When a sheet of HfSeTe is calculated with PBEsol, the work function φ is 4.82 eV. We ran PBE+D2 on a sheet of MoTe2 (P21/m) (2 layers) and found that its work function φ is 4.42 eV. Measurements on MoTe2 (1T' (monoclinic), P21/m) find a work function of 4.5 eV (film, UPS). We ran LDA on a (111) film of CoSi2 (roughly 12 Å in thickness, outermost Si sites occupied by Cu) and found that its work function φ is 4.80 eV. When the LaPPt (10-12) surface (#194) is calculated with r²SCAN, the work function φ is 3.52 eV.